Computed values

We ran DFT (LDA) on a (0 0 1) slab of tantalum iridium silicide (TaIrSi) (Pnma, orthorhombic) (film thickness 14.5 Å) and found that its E_vac − EF is 4.7 eV.
We ran DFT (r2SCAN) on SrPdBN (P4/nmm, tetragonal) and found that its onset of interband transitions is 0.35 eV, its solar absorptance at zero transmittance is 63 %, its T_lum (film thickness 10 nm) is 51 %, its spectral extent of optical hyperbolicity is 0.00 eV and its mean interband ε″ (800–2500 nm) is 18.
When manganese(II) fluoride (Pbcn, orthorhombic) is calculated with r2SCAN+U, the E_hull is 0.0 meV/atom and the density ρ is 3.99 g/cc. In experiments on MnF2 (Pbcn), the density is 3.99 g/cm³ (orthorhombic high-pressure phase (II), X-ray density, X-ray diffraction).
We ran DFT (r2SCAN) on copper tantalum oxide (CuTaO3) (C2/m, monoclinic) (at T = 300 K) and found that its phonon frequency below which 50% of the heat is carried for a grain size of 100 nm is 43 1/cm and its phonon frequency below which 90% of the heat is carried for a grain size of 100 nm is 226 1/cm.
We ran DFT (r2SCAN) on PbCd2SeTe2 (Cm, monoclinic) (-0.75% [010] uniaxial strain) and found that its strain energy is 0.200 meV/atom and its tension-positive uniaxial stress is -0.239 GPa.
We ran MACE-MPA-0 (machine-learned potential) on C15 NbCr2 (Fd-3m) (+1% biaxial strain in the (001) plane) and found that its mean atomic volume is 14 A^3/atom. When unstrained NbCr2 (Fd-3m) is measured, the volume is 14.13 Å³/atom (diffraction).
We ran DFT (r2SCAN) on Fr2WOCl5 (I4mm, tetragonal) (+2% equibiaxial strain in (001)) (remark: without LO-TO splitting) and found that its highest optical phonon frequency at Γ is 974 1/cm.
We ran r2SCAN+rVV10 on P63/mmc C (0001) on a P-4m2 InGaSb2 (100) [zincblende (110)] substrate (remark: this method failed a lab check: work of separation) and found that its work of separation per unit area is 0.23 J/m2.